Calculated properties

Bi$_2$AuAs [R3m, rhombohedral] was studied in r2SCAN+rVV10, where its energy above hull (E$_{hull}$) equals 115 meV/atom, its energy of cohesion equals 2.90 eV/atom, its N(E$_F$) equals 0.38 per eV per atom, its bare electronic specific heat coefficient γ equals 3.60 mJ/(mol K²), its crystallographic density D$_x$ equals 11.09 g/cm³ and its SOC-corrected formation energy equals 0.145 eV/atom.

TaIrCu [Imm2] was studied in r2SCAN, where its energy above hull (E$_{hull}$) equals 46 meV/atom, its energy of cohesion equals 6.71 eV/atom, its N(E$_F$) equals 0.50 per eV per atom, its bare electronic specific heat coefficient γ equals 3.51 mJ/(mol K²), its crystallographic density D$_x$ equals 16.63 g/cm³ and its SOC-corrected formation energy equals -0.391 eV/atom.

Pd4Si [Fdd2] was studied in r2SCAN, where its energy above hull (E$_{hull}$) equals 83 meV/atom, its energy of cohesion equals 4.62 eV/atom, its N(E$_F$) equals 0.45 per eV per atom, its bare electronic specific heat coefficient γ equals 5.35 mJ/(mol K²) and its crystallographic density D$_x$ equals 9.90 g/cm³. When Pd4Si (triclinic, P-1) is measured, the density is 10.67 g/cm³ (calculated from X-ray cell). When Pd4Si (amorphous) is measured, the Sommerfeld coefficient is 1.55 ×10⁻⁴ k_B/K per atom (specific heat).

CoVHfSi$_2$ [I$\bar{4}$m2, tetragonal] was studied in PBEsol+DMFT, where its electronic specific-heat coefficient γ equals 36.850 mJ/(mol K²).

RuMo$_2$Nb$_3$ [P4/mmm, tetragonal] was studied in PBEsol+DMFT, where its electronic specific-heat coefficient γ equals 12.912 mJ/(mol K²).

TiRu$_2$VN$_4$ [P3m1, trigonal] was studied in PBEsol+DMFT, where its electronic specific-heat coefficient γ equals 9.144 mJ/(mol K²).

Au$_9$Ag$_2$La$_3$ [Immm, orthorhombic] was studied in r2SCAN, where its energy above hull (E$_{hull}$) equals 45 meV/atom, its energy of cohesion equals 4.07 eV/atom, its N(E$_F$) equals 0.42 per eV per atom, its bare electronic specific heat coefficient γ equals 14.0 mJ/(mol K²), its crystallographic density D$_x$ equals 12.96 g/cm³ and its SOC-corrected formation energy equals -0.627 eV/atom.

Ir$_7$Ni [Fm$\bar{3}$m, cubic] was studied in PBEsol+DMFT, where its electronic specific-heat coefficient γ equals 41.840 mJ/(mol K²).

1T-palladium ditelluride (PdTe2) (ε_[0001] = -1.5%, uniaxial) was studied in PBEsol+DMFT, where its electronic specific-heat coefficient γ equals 3.462 mJ/(mol K²). Measurements on PdTe2 (P-3m1) find a Sommerfeld coefficient of 6 mJ/(mol K²) (from 0.4 to 3 K, from the normal state's heat capacity, on a single crystal).

Within r2SCAN, rock-salt LuS [Fm-3m] is found to have a C$_V$ at 50 K of 17.2 J/(mol K), a C$_V$ at 100 K of 29.2 J/(mol K), a C$_V$ at 200 K of 41.8 J/(mol K), a C$_V$ at 298 K of 45.8 J/(mol K), a C$_V$ at 600 K of 48.8 J/(mol K) and a C$_V$ at 1000 K of 49.4 J/(mol K).

Within r2SCAN, amorphous Co83Nb6Ta6Zr5 (remark: a learned potential made the glass) is found to have a S$_{vib}$(300 K) of 3.76 k_B per atom and a zero-point energy per atom of 34.1 meV/atom.

Within PBEsol+DMFT, L12-ordered CoNi$_3$ (+2.4% (001) biaxial strain) is found to have an electronic specific-heat coefficient γ of 112.04 mJ/(mol K²).

kagome Sn$_2$Fe$_3$ was studied in r2SCAN, where its vib. entropy (50 K) equals 17.5 J/(mol K), its vib. entropy (100 K) equals 58.5 J/(mol K), its vib. entropy (200 K) equals 127.0 J/(mol K), its vib. entropy (298 K) equals 172.5 J/(mol K), its vib. entropy (600 K) equals 257.5 J/(mol K) and its vib. entropy (1000 K) equals 320.5 J/(mol K).

Within r2SCAN, Sn$_3$IrLa [I4mm, tetragonal] is found to have an energy above hull (E$_{hull}$) of 29 meV/atom, an energy of cohesion of 4.80 eV/atom, a N(E$_F$) of 0.31 per eV per atom, a bare electronic specific heat coefficient γ of 3.70 mJ/(mol K²), a crystallographic density D$_x$ of 9.03 g/cm³ and a SOC-corrected formation energy of -0.622 eV/atom.

Zr$_{13}$Sc$_3$ [Amm2, orthorhombic] was studied in r2SCAN, where its energy above hull (E$_{hull}$) equals 21 meV/atom, its energy of cohesion equals 5.38 eV/atom, its N(E$_F$) equals 0.72 per eV per atom, its bare electronic specific heat coefficient γ equals 27.4 mJ/(mol K²) and its crystallographic density D$_x$ equals 5.81 g/cm³.

Within PBEsol+DMFT, Zn$_2$Rh$_3$Ba [P6/mmm, hexagonal] (under biaxial strain of -3.6% in the (0001) plane, other dimensions fixed) is found to have an electronic specific-heat coefficient γ of 11.928 mJ/(mol K²).

SrAs [P$\bar{6}$2m, hexagonal] (temperature: 300) was studied in PET-OMAD, anharmonic (SCPH), at 300 K, on a structure that the potential relaxed and DFT didn't, where its volume at room temperature from SCPH with a machine-learned potential equals 30.29 Å^3/atom and its vibrational entropy at 300 K by SCPH in a learned potential equals 80.8 J/(mol K).

Within r2SCAN, Ni2CuSn [Fm-3m] is found to have an energy above hull (E$_{hull}$) of 39 meV/atom, an energy of cohesion of 4.21 eV/atom, a N(E$_F$) of 0.51 per eV per atom, a bare electronic specific heat coefficient γ of 4.76 mJ/(mol K²), a crystallographic density D$_x$ of 9.61 g/cm³ and a SOC-corrected formation energy of -0.094 eV/atom.

Within r2SCAN+rVV10, TiSrSb$_2$ [R$\bar{3}$m, rhombohedral] is found to have an energy above hull (E$_{hull}$) of 58 meV/atom, an energy of cohesion of 3.92 eV/atom, a N(E$_F$) of 0.28 per eV per atom, a bare electronic specific heat coefficient γ of 2.68 mJ/(mol K²), a crystallographic density D$_x$ of 5.62 g/cm³ and a SOC-corrected formation energy of -0.815 eV/atom.

HfPtSi [Pnma] was studied in r2SCAN, where its energy above hull (E$_{hull}$) equals 0.0 meV/atom, its energy of cohesion equals 6.73 eV/atom, its N(E$_F$) equals 0.07 per eV per atom, its bare electronic specific heat coefficient γ equals 0.48 mJ/(mol K²), its crystallographic density D$_x$ equals 13.9 g/cm³ and its SOC-corrected formation energy equals -1.153 eV/atom.

Within r2SCAN, MgZrAu6 [C2/m] is found to have an energy above hull (E$_{hull}$) of 32 meV/atom, an energy of cohesion of 3.94 eV/atom, a N(E$_F$) of 0.32 per eV per atom, a bare electronic specific heat coefficient γ of 6.08 mJ/(mol K²), a crystallographic density D$_x$ of 15.11 g/cm³ and a SOC-corrected formation energy of -0.469 eV/atom.

Al$_4$GaP$_5$ [I$\bar{4}$m2, tetragonal] was studied in PET-OMAD-S (machine-learned potential), where its lowest optical-branch frequency at the BZ center (negative for an imaginary mode) equals 83.89 cm-1, its mean linear thermal expansivity at room temperature equals 2.493 ppm/K, its average Grüneisen parameter at room temperature equals 0.359, its constant-pressure heat capacity (Cp) at room temperature equals 209.8 J/(mol K) and its entropy at 298.15 K equals 234.4 J/(mol K).

Pt$_2$PdCa$_4$ [R$\bar{3}$m, rhombohedral] was studied in r2SCAN, where its energy above hull (E$_{hull}$) equals 6 meV/atom, its energy of cohesion equals 4.23 eV/atom, its N(E$_F$) equals 0.31 per eV per atom, its bare electronic specific heat coefficient γ equals 5.18 mJ/(mol K²), its crystallographic density D$_x$ equals 6.52 g/cm³ and its SOC-corrected formation energy equals -0.800 eV/atom.

Within r2SCAN+rVV10, melt-quenched amorphous Bi$_{0.44}$Te$_{0.56}$O$_{1.78}$ (remark: a learned potential made the glass) is found to have a S$_{vib}$(300 K) of 3.24 k_B per atom and a zero-point energy per atom of 55.9 meV/atom.

Sn$_2$CuPd$_9$ [P4/mmm, tetragonal] was studied in r2SCAN, where its energy above hull (E$_{hull}$) equals 37 meV/atom, its energy of cohesion equals 4.27 eV/atom, its N(E$_F$) equals 0.81 per eV per atom, its bare electronic specific heat coefficient γ equals 22.9 mJ/(mol K²), its crystallographic density D$_x$ equals 11.3 g/cm³ and its SOC-corrected formation energy equals -0.324 eV/atom.

Within r2SCAN, GaPd$_2$Y$_6$ [Immm, orthorhombic] is found to have an energy above hull (E$_{hull}$) of 26 meV/atom, an energy of cohesion of 4.55 eV/atom, a N(E$_F$) of 0.69 per eV per atom, a bare electronic specific heat coefficient γ of 14.67 mJ/(mol K²) and a crystallographic density D$_x$ of 5.74 g/cm³.

Within PBEsol+DMFT, Co$_2$Sc$_2$Mg$_3$ [P2/m, monoclinic] is found to have an electronic specific-heat coefficient γ of 17.115 mJ/(mol K²).

Within PBEsol+DMFT, Hf3MoC2N2 [C2] is found to have an electronic specific-heat coefficient γ of 6.648 mJ/(mol K²).

InY$_5$ [Cm, monoclinic] was studied in r2SCAN, where its energy above hull (E$_{hull}$) equals 64 meV/atom, its energy of cohesion equals 4.02 eV/atom, its N(E$_F$) equals 0.64 per eV per atom, its bare electronic specific heat coefficient γ equals 9.00 mJ/(mol K²) and its crystallographic density D$_x$ equals 4.99 g/cm³.

Mg3NiO4 [Pm-3m] was studied in r2SCAN+U, quasi-harmonic to first order, at constant pressure, with the electrons' part, if any, where its heat capacity at constant pressure at room temperature (r2SCAN+U) equals 153.6 J/(mol K).

Within r2SCAN, Al$_2$RuZr$_6$ [P$\bar{6}$2m, hexagonal] is found to have an energy above hull (E$_{hull}$) of 35 meV/atom, an energy of cohesion of 5.69 eV/atom, a N(E$_F$) of 1.05 per eV per atom, a bare electronic specific heat coefficient γ of 22.32 mJ/(mol K²) and a crystallographic density D$_x$ of 6.28 g/cm³.

cubic strontium chloride (SrCl2) was studied in r2SCAN, where its mean linear thermal expansivity at room temperature equals 21.98 ppm/K, its average Grüneisen parameter at room temperature equals 1.796, its constant-pressure heat capacity (Cp) at room temperature equals 74.52 J/(mol K) and its entropy at 298.15 K equals 113.58 J/(mol K). Experimentally, it has a linear thermal expansion coefficient of 24.2 10⁻⁶/K (300 K, cast, smoothed values, fused quartz push-rod dilatometry), a heat capacity of 75.6 J/(mol K) (298.15 K, evaluated compilation) and a standard entropy of 117 J/(mol K) (298 K).